{"compound": "SbBO3", "space_group": "P-1", "system": "two-dimensional crystal, 1 layer", "method": "HSE06+BSE", "binding energy of the lowest direct exciton [eV]": 1.635, "energy of the lowest bright exciton [eV]": 3.735}
{"compound": "rock-salt calcia", "space_group": "Fm-3m", "system": "-1.5% uniaxial strain along [110]", "method": "HSE06+BSE", "binding energy of the lowest direct exciton [eV]": 0.466, "energy of the lowest bright exciton [eV]": 5.109, "refractive index at 589 nm with excitons": 2.011, "measured": "unstrained CaO (lime, Fm-3m): refractive index 1.84 (average index)"}
{"compound": "magnesium indium fluoride (MgInF5)", "space_group": "Immm", "method": "HSE06+BSE", "binding energy of the lowest direct exciton [eV]": 2.108, "energy of the lowest bright exciton [eV]": 4.552, "onset of strong absorption (10 per μm) [eV]": 4.458, "reflectance at 589 nm [%]": 3.679, "refractive index at 589 nm": 1.475}
{"compound": "barium fluorotitanate", "space_group": "Cmme", "method": "HSE06+BSE", "binding energy of the lowest direct exciton [eV]": 2.117, "energy of the lowest bright exciton [eV]": 4.220, "refractive index at 589 nm with excitons": 1.740}
{"compound": "wurtzite lithium chloride", "method": "HSE06+BSE", "binding energy of the lowest direct exciton [eV]": 1.075, "energy of the lowest bright exciton [eV]": 6.272, "refractive index at 589 nm with excitons": 1.734, "measured": "LiCl (Fm-3m): refractive index 1.662 (at 589.3 nm, immersion method)"}
{"compound": "AlSCl", "space_group": "P3m1", "system": "two-dimensional crystal, 2 layers", "method": "HSE06+BSE", "binding energy of the lowest direct exciton [eV]": 0.552}
{"compound": "radium strontium oxide (RaSrO4)", "space_group": "C2/m", "system": "at 12 GPa", "method": "HSE06+BSE", "binding energy of the lowest direct exciton [eV]": 1.504, "refractive index at 589 nm with excitons": 1.896}
{"compound": "rock-salt strontia", "space_group": "Fm-3m", "system": "+0.5% uniaxial strain along [110]", "method": "HSE06+BSE", "binding energy of the lowest direct exciton [eV]": 0.431, "energy of the lowest bright exciton [eV]": 4.433, "refractive index at 589 nm with excitons": 2.070, "measured": "unstrained SrO (Fm-3m): refractive index 1.87 (average index)"}
{"compound": "yttrium oxide bromide", "space_group": "P4/nmm", "system": "on the lattice of SbOBr", "method": "HSE06+BSE", "binding energy of the lowest direct exciton [eV]": 0.524, "refractive index at 589 nm with excitons": 2.071}
{"compound": "scheelite-type YVO4", "space_group": "I41/a", "method": "HSE06+BSE", "binding energy of the lowest direct exciton [eV]": 1.257, "energy of the lowest bright exciton [eV]": 3.478, "refractive index at 589 nm with excitons": 2.220, "measured": "YVO4 (I41/amd): refractive index 1.97 (at 800 nm)"}
{"compound": "mercury dichloride", "space_group": "Pnma", "method": "G0W0+BSE", "binding energy of the lowest direct exciton [eV]": 1.041, "refractive index at 589 nm with excitons": 1.894, "measured": "refractive index 1.859 (orthorhombic, at 589 nm)"}
{"compound": "lanthanum scandium oxide", "space_group": "P63/mmc", "method": "HSE06+BSE", "remark": "doubtful", "binding energy of the lowest direct exciton [eV]": 0.544, "refractive index at 589 nm with excitons": 2.112, "measured": "LaScO3 (Pnma): refractive index 2.11 (film, ellipsometry at 400 nm)"}
{"compound": "C3H12AlN", "space_group": "R3m", "system": "at 3 GPa", "method": "HSE06+BSE", "binding energy of the lowest direct exciton [eV]": 1.620, "energy of the lowest bright exciton [eV]": 5.207, "refractive index at 589 nm with excitons": 1.759}
{"compound": "K2CsAsO4", "space_group": "I-42m", "system": "at 2.5 GPa", "method": "HSE06+BSE", "binding energy of the lowest direct exciton [eV]": 1.152, "refractive index at 589 nm with excitons": 1.746}
{"compound": "niobia", "space_group": "P-1", "system": "at 4 GPa", "method": "G0W0+BSE", "binding energy of the lowest direct exciton [eV]": 0.530, "energy of the lowest bright exciton [eV]": 4.216, "refractive index at 589 nm with excitons": 2.360, "measured": "Nb2O5 (B, C2/c) at ambient pressure: refractive index 2.64 (at 632.8 nm)"}
{"compound": "CaF2", "space_group": "Fm-3m", "system": "-2.25% uniaxial strain along [111], other dimensions held", "method": "G0W0+BSE", "binding energy of the lowest direct exciton [eV]": 1.307, "energy of the lowest bright exciton [eV]": 9.889, "refractive index at 589 nm with excitons": 1.526, "measured": "unstrained CaF2 (Fm-3m): exciton binding energy 1 eV (single crystal, from exciton peak to conduction band bottom, spectra accuracy about 0.6 eV, X-ray emission/quantum yield spectra), refractive index 1.434 (average index)"}
{"compound": "SnGe3O6", "space_group": "R3", "system": "at 1.5 GPa", "method": "HSE06+BSE", "binding energy of the lowest direct exciton [eV]": 0.462, "energy of the lowest bright exciton [eV]": 3.785, "refractive index at 589 nm with excitons": 2.309}
{"compound": "BaN3Cl", "space_group": "P21/m", "method": "HSE06+BSE", "binding energy of the lowest direct exciton [eV]": 2.501, "refractive index at 589 nm with excitons": 1.926}
{"compound": "strontium gallium fluoride (SrGaF5)", "space_group": "Immm", "method": "HSE06+BSE", "binding energy of the lowest direct exciton [eV]": 2.098, "energy of the lowest bright exciton [eV]": 6.415, "refractive index at 589 nm with excitons": 1.484}
{"compound": "Sn2H2Cl4", "space_group": "P21/c", "system": "at 0.5 GPa", "method": "HSE06+BSE", "binding energy of the lowest direct exciton [eV]": 0.830, "energy of the lowest bright exciton [eV]": 3.561, "refractive index at 589 nm with excitons": 2.129}
{"compound": "tetragonal zircon BiVO4", "space_group": "I41/amd", "method": "HSE06+BSE", "binding energy of the lowest direct exciton [eV]": 0.470, "energy of the lowest bright exciton [eV]": 3.276, "refractive index at 589 nm with excitons": 2.468, "measured": "BiVO4 (phase not stated): refractive index 2.45 (at 670 nm, mean index)"}
{"compound": "C4H12F4O2S2Sn2", "space_group": "P-1", "system": "at 6 GPa", "method": "HSE06+BSE", "binding energy of the lowest direct exciton [eV]": 0.977, "energy of the lowest bright exciton [eV]": 4.061, "refractive index at 589 nm with excitons": 2.063}
{"compound": "C3H9ClSn", "space_group": "P21/m", "method": "HSE06+BSE", "binding energy of the lowest direct exciton [eV]": 1.562, "energy of the lowest bright exciton [eV]": 4.513, "refractive index at 589 nm with excitons": 1.751}
{"compound": "stishovite (silicon dioxide)", "method": "HSE06+BSE", "binding energy of the lowest direct exciton [eV]": 0.551, "refractive index at 589 nm with excitons": 1.792, "measured": "refractive index 1.8 (stishovite, at 589 nm, single value); SiO2 (α-quartz, P3121): exciton binding energy 0.6 eV (single crystal, approximate, absorption edge minus first exciton peak)"}